First-principles data

According to r2SCAN, Bi2 O3 (#205) has an average volume per atom of 18.2 Å³ per atom. When Bi2 O3 (P-421c) is measured, the volume is 16.91 Å³/atom (diffraction).
According to PET-MAD-S 1.6 (machine-learned potential), TiAgZn6 (P4/mmm) has an average volume per atom of 14.8 Å³ per atom.
According to r2SCAN, Cu1 Ge1 O6 Te1 (#5) has an average volume per atom of 10.8 Å³ per atom.
At the HSE06+D3 level, Na2S (P63/mmc) shows an average volume per atom of 21.7 Å³ per atom. In the lab, Na2S (Fm-3m) shows a volume of 23.39 Å³/atom (diffraction).
At the r2SCAN+rVV10 level, β-GaS shows an average volume per atom of 21.6 Å³ per atom. When it is measured, the volume is 21.57 Å³/atom (diffraction).
At the r2SCAN level, Ga1 Ge2 V9 (#47) shows an average volume per atom of 13.4 Å³ per atom.
According to BEEF-vdW, Ir2 Pt1 (#71) has an average volume per atom of 15.0 Å³ per atom.
According to Stillinger-Weber (force field), ordered Cd0.75Zn0.25Te0.25S0.75 (#25) has an average volume per atom of 25.7 Å³ per atom.
At the PBE+U level, orthoferrite YbFeO3 (Pnma) shows an average volume per atom of 11.4 Å³ per atom. In experiments on it, the volume is 11.01 Å³/atom (diffraction).
According to r2SCAN, MgSnF6 (R-3) has an average volume per atom of 13.4 Å³ per atom.
According to MACE-MPA-0 (machine-learned potential), As1 Bi2 Ca6 N1 (#225) has an average volume per atom of 28.0 Å³ per atom.
According to r2SCAN+rVV10, ordered In0.25Ga0.5Al0.25Sb (#121) has an average volume per atom of 30.1 Å³ per atom.
According to r2SCAN, Ag1 Cu4 Yb1 (#216) has an average volume per atom of 14.7 Å³ per atom.
According to r2SCAN, Ac3 Cs1 F10 (#225) has an average volume per atom of 18.8 Å³ per atom.
According to r2SCAN, La1 Pt1 Sb1 (#186) has an average volume per atom of 25.5 Å³ per atom.
According to GAM, Ir1 Nb1 W2 (#40) has an average volume per atom of 16.0 Å³ per atom.